formula & space group & system & expt. & theory & result \\
\hline
calcium rhodium thallium silicide (CaRh$_2$TlSi) & #107 & P = 5 GPa & - & r2SCAN meta-GGA & lattice constant a 4.143 Å; lattice constant c 10.79 Å; density 8.578 g/cm³; mean distance to the nearest neighbour 2.541 Å; mean distance from the Tl site to its 5 nearest neighbours 2.683 Å \\
CuSbF6 & R-3 & - & a = 5.304, c = 14.53 Å (single crystal, single-crystal XRD) & DFT (PBEsol) & lattice constant a 5.670 Å; lattice constant c 13.93 Å; density 3.845 g/cm³; mean distance to the nearest neighbour 1.981 Å \\
As$_2$S$_2$Se & #160 & +0.5% (0001) biaxial strain & - & HSE06+D3 & lattice constant a 3.654 Å; lattice constant c 27.44 Å; density 4.600 g/cm³; mean distance to the nearest neighbour 2.555 Å; shortest distance from Se to its first shell of neighbours 2.573 Å; longest distance from Se to its first shell of neighbours 2.573 Å \\
SiO$_2$ & #9 & Sb-for-Si substitution (SbSi) (site 2 of 2), on 1 of 12 sublattice sites & - & HSE06 hybrid DFT & lattice constant a 5.092 Å; lattice constant b 8.964 Å; lattice constant c 8.269 Å; mean distance from the doped site to its 4 nearest neighbours 1.949 Å; change in volume per atom 1.471 % \\